Cs2IF [P4/nmm]
functional: r2SCAN+rVV10
hull distance: 13 meV/atom
cohesive energy Ec: 3.32 eV/atom
density ρ: 4.22 g/cm3
SOC-corrected formation energy: -2.342 eV/atom

ScGeF7 [P21/m]
functional: r2SCAN
distance between the nearest germanium and fluorine atoms: 1.74 angstrom
distance between the nearest scandium and fluorine atoms: 2.01 angstrom

Cs2Pa3PuO12 [R-3m]
functional: r2SCAN
hull distance: 27 meV/atom
cohesive energy Ec: 6.41 eV/atom
density ρ: 6.43 g/cm3
SOC-corrected formation energy: -3.247 eV/atom

Ti5Se4(110) (I4/m) deposited on BiOI(001) (P4/nmm)
functional: r2SCAN+rVV10
closest atomic contact across the interface: 3.28 angstrom

cubic ZnTe (zinc telluride) [F-43m], carriers: holes
functional: PBEsol, with the gap widened to HSE06's
high-frequency dielectric constant with the band gap corrected to the HSE06 value: 7.5
static relative permittivity εr with the bandgap opened to match HSE06: 10.0

β-gallia, aluminum replacing gallium adjacent to a gallium vacancy defect (Al(Ga)–Vac(Ga))
functional: HSE06
remark: the host may rearrange around Al_Ga–v_Ga(-2); Al_Ga–v_Ga can rearrange into a lower defect
(1−/2−) CTL above the VBM: 2.03 eV
(1−/2−) CTL below the CBM: 2.16 eV
(2−/3−) CTL above the VBM: 2.13 eV
(2−/3−) CTL below the CBM: 2.05 eV

Sr2AuP [Fm-3m]
functional: r2SCAN+rVV10
density ρ: 6.44 g/cm3
energy relative to competing phases: 61 meV/atom
cohesive energy Ec: 3.85 eV/atom

quaternary Heusler MnRhCoSn [F-43m]
functional: r2SCAN
heat of formation: -0.38 eV/atom

Hf3Te2(001) (I4/mmm) deposited on CaO(100) (Fm-3m)
functional: r2SCAN+rVV10
remark: this method failed a lab check: work of separation
work of interfacial separation: 0.364 J m⁻²

kesterite silver zinc tin sulfide, aluminum replacing tin (Al(Sn)), at the defect's most favorable μ limit
functional: r2SCAN with HSE06 band edges
E_f(q = +1, EF = E_VBM): 1.35 eV
E_f(q = 0, EF = E_VBM): 1.07 eV
E_f(q = -1, EF = E_VBM): 1.15 eV

orthorhombic-I hafnium dioxide, inner-shell 1s electrons of O atoms, reference: IrO2, in space group 136
functional: r2SCAN
core-level-to-VBM binding energy difference: 527.94 eV
BE shift: -2.06 eV
initial-state core-level shift: -3.71 eV
screening contribution to the core-level shift: 1.65 eV

rhombohedral La2SnTe [R-3m]
functional: r2SCAN+rVV10
worst-axis ρ0λ: 130 ×10⁻¹⁶ Ω m²

Ge(001)–AuIn2 interface
functional: r2SCAN with HSE06 band edges
remark: this method failed its lab check
φBn: 0.70 eV
φBp: -0.05 eV

tetragonal PtAu4Ag4 [I4/mmm]
functional: PBEsol
atomic volume: 16.5 Å³ per atom

rhombohedral CaNiCu2Ga4 [R-3m]
functional: r2SCAN
unscreened Drude plasma energy: 5.73 eV
minimum Drude plasma frequency over polarization directions: 1.53 eV
lowest-energy plasmon: 13.73 eV
localised surface plasmon Q factor (−ε1/ε2) for 633 nm light: 0.35
solar absorptance of an opaque sample: 37 %
daylight transmittance of a 10 nm film: 35 %

monoclinic C11H10O5 [P21]
functional: r2SCAN+rVV10 shifted to the HSE06 gap
zero-frequency electronic refractive index: 1.77
electronic dielectric constant: 3.14
refractive index at a wavelength of 589 nm: 1.82
optical anisotropy Δn in the long-wavelength limit: 0.438
Δn(589 nm): 0.509
Vd: 19

orthorhombic UPu2S5 [Pnma]
functional: r2SCAN
mean Bader charge on uranium atoms: 2.12 e
mean Bader charge on plutonium atoms: 1.82 e
mean Bader charge on sulfur atoms: -1.15 e

monoclinic SrCaYRuO6 [Pc]
functional: r2SCAN
average on-site IFC (Sr): 119 N/m
average on-site IFC (Ca): 95 N/m
average on-site IFC (Y): 254 N/m
average on-site IFC (Ru): 556 N/m
average on-site IFC (O): 175 N/m

hexagonal SmAuIn [P-62m]
functional: r2SCAN
atomic volume: 23.6 Å³ per atom
experimental value: volume 23.16 Å³/atom (diffraction)

hexagonal SmRhSn [P-62m], isolated Cu impurity
functional: r2SCAN
remark: it replaces Rh; with a chemical potential of -1.03 eV for the replaced atom
enthalpy of solution from the pure element: -0.17 eV

ThNi2In [Fm-3m]
functional: r2SCAN
theoretical VBM–CBM gap: 0.00 eV

tetragonal Y2PdCu3Al4 [P-4m2]
functional: r2SCAN
absorptive part of the interband relative permittivity at 3 eV: 8.3
absorptive part of the interband relative permittivity at 5 eV: 8.0

orthorhombic BeAl2SiO6 [Pnma]
functional: r2SCAN
net spin moment: 0.00 μB/atom

monoclinic Y2Mo4O15 [P21/c]
functional: r2SCAN
Y-site Vzz: 3.96 ×10²¹ V/m²
η of the EFG at Y: 0.43

D03 Fe3Co [Fm-3m]
functional: r2SCAN
zero-point lattice expansion ΔV/V: 0.56 % of volume
volume V at T = 300 K: 11.56 Å³ per atom
density ρ at T = 300 K: 8.13 g/cm3
static-lattice bulk modulus: 195 GPa
volumetric elastic modulus at 0 K: 191 GPa
volumetric elastic modulus at 300 K: 186 GPa

orthorhombic dysprosium manganite
functional: r2SCAN+U
Pugh ratio (K/G): 2.22
compressional wave velocity: 6.03 km/s
sound velocity vT (shear mode): 3.20 km/s
average sound velocity: 3.57 km/s
Debye temp.: 474 K
κ_min: 1.4 W/(m K)

AlGaSb2(001)–ZrOs2 interface
functional: r2SCAN with HSE06 band edges
remark: this method failed its lab check
φBn: 0.46 eV
φBp: 0.39 eV

rhombohedral ScCrN2 [R-3m]
functional: r2SCAN
pressure coefficient of the highest-frequency mode: 3.1 cm-1/GPa
mode Grüneisen parameter γ of the highest optical phonon: 1.12
lowest Grüneisen parameter among modes from 50 cm-1 upward: 1.12
bulk modulus: 238 GPa

monoclinic Na2USnCl8 [P2/m]
functional: HSE06
largest magnitude of the magnetisation integrated over one U-centred atomic sphere: 1.87 μB

Na2Yb(CO3)2F [C2/c]
functional: r2SCAN
hull distance: 14 meV/atom
cohesive energy Ec: 5.40 eV/atom
density ρ: 4.06 g/cm3
SOC-corrected formation energy: -2.296 eV/atom

CsNCO [R3m]
functional: r2SCAN
theoretical VBM–CBM gap: 4.64 eV

RbAu2AsSe4 [I222], at 1.5 GPa
functional: HSE06
theoretical minimum direct energy gap: 1.279 eV